Simulation summary

When ZnWO4 (P2/c) is measured, the formation enthalpy is -294.6 kcal/mol (sanmartinite, 298 K).
Task: estimate the MS2 result for monoclinic zinc tungstate.
Answer: heat of formation -1.93 eV/atom

Q: What does r2SCAN give for AlNiY₄ (No. 216)?
A: The heat of formation is -0.32 eV/atom.

Task: estimate the r²SCAN+rVV10 result for Ag2TaNbTe5 (P-1).
Answer: heat of formation -0.30 eV/atom

Q: What does r²SCAN+rVV10 give for AgCu₂ (No. 63) (remark: doubtful: it includes the strain energy of another functional's geometry)?
A: The heat of formation is 0.10 eV/atom.

Q: What does r²SCAN+rVV10 give for Ca5Sb4 (Cmce)?
A: The heat of formation is -1.19 eV/atom.

Q: What does r2SCAN give for AlTa₄W₃ (No. 47)?
A: The heat of formation is -0.14 eV/atom.

Q: What does r2SCAN give for Al₃Sc₂Zn (No. 25)?
A: The heat of formation is -0.50 eV/atom.

Q: What does HSE06+D3(BJ) give for C₆F₆ (No. 14) (remark: doubtful: it includes the strain energy of another functional's geometry)?
A: The heat of formation is -0.91 eV/atom.

Q: What does r2SCAN give for Ru₂Si₂Sr (No. 139)?
A: The heat of formation is -0.74 eV/atom.

Q: What does r2SCAN give for Co₂In₉Sr (No. 191)?
A: The heat of formation is -0.16 eV/atom.

Task: estimate the PET-MAD-S 1.6 (machine-learned potential) result for ordered Ba₀.₅Ca₀.₅F₂ (No. 141).
Answer: heat of formation -4.19 eV/atom

Q: What does r2SCAN give for Hf3SnC2 (P63/mmc)?
A: The heat of formation is -0.95 eV/atom.

Task: estimate the LDA result for Pt4Cu3Al (I4/mmm) (remark: doubtful: it includes the strain energy of another functional's geometry).
Answer: heat of formation -0.42 eV/atom

Task: estimate the r²SCAN+SOC result for Ag₈Pb (No. 139).
Answer: heat of formation 0.04 eV/atom

Task: estimate the r2SCAN result for a randomly substituted solid solution of Nb₂Ga₀.₅Sn₀.₅C (No. 194).
Answer: heat of formation -0.55 eV/atom

Task: estimate the r²SCAN+U result for CuNiO₂ (No. 141).
Answer: heat of formation -1.00 eV/atom

Q: What does PET-OMat-S+D3(BJ) (machine-learned potential) give for MgCdSn2P4 (I-4)?
A: The heat of formation is -0.19 eV/atom.

Task: estimate the rVV10 result for Sn3S4Se2 (P3m1).
Answer: heat of formation -0.42 eV/atom

Task: estimate the r²SCAN+D3(BJ) result for Hf6NO (R-3) (remark: doubtful: it includes the strain energy of another functional's geometry).
Answer: heat of formation -1.28 eV/atom

Q: What does r2SCAN give for AsGe₃S₂Y₆ (No. 12)?
A: The heat of formation is -1.56 eV/atom.

Task: estimate the PBEsol result for CoMo₃Ta₆W₂ (No. 71).
Answer: heat of formation -0.14 eV/atom

Q: What does r²SCAN+U+rVV10 give for K3InV2Cl9 (P-3m1)?
A: The heat of formation is -1.70 eV/atom.

Q: What does r²SCAN+rVV10 give for AgBrCl₂ (No. 166)?
A: The heat of formation is -0.38 eV/atom.

Q: What does r²SCAN+U give for Ba2LaFe3O8 (P4/mmm)?
A: The heat of formation is -2.54 eV/atom.

Task: estimate the r²SCAN+rVV10 result for La₆SiTe₅ (No. 12).
Answer: heat of formation -1.73 eV/atom

Task: estimate the r²SCAN+rVV10 result for Sm5Bi6 (P4/nmm) (no spin).
Answer: heat of formation -1.04 eV/atom

Q: What does r²SCAN+rVV10 give for AsCsMn (No. 129)?
A: The heat of formation is -0.68 eV/atom.

In the lab, Co2SnTi (Fm-3m) shows a formation enthalpy of -154 kJ/mol (powder, 298 K, high-temperature direct synthesis calorimetry).
Task: estimate the r2SCAN result for Heusler Co₂SnTi (No. 225).
Answer: heat of formation -0.37 eV/atom

Q: What does r²SCAN+U give for CoO₈RaS₂ (No. 2)?
A: The heat of formation is -2.01 eV/atom.

Q: What does r²SCAN+rVV10 give for K₅Sb₃Sn (No. 14)?
A: The heat of formation is -0.56 eV/atom.

Task: estimate the PBEsol result for HfWN (P4/nmm).
Answer: heat of formation -1.20 eV/atom

Q: What does r2SCAN give for KSc₃₀Se₄₅ (No. 12)?
A: The heat of formation is -1.93 eV/atom.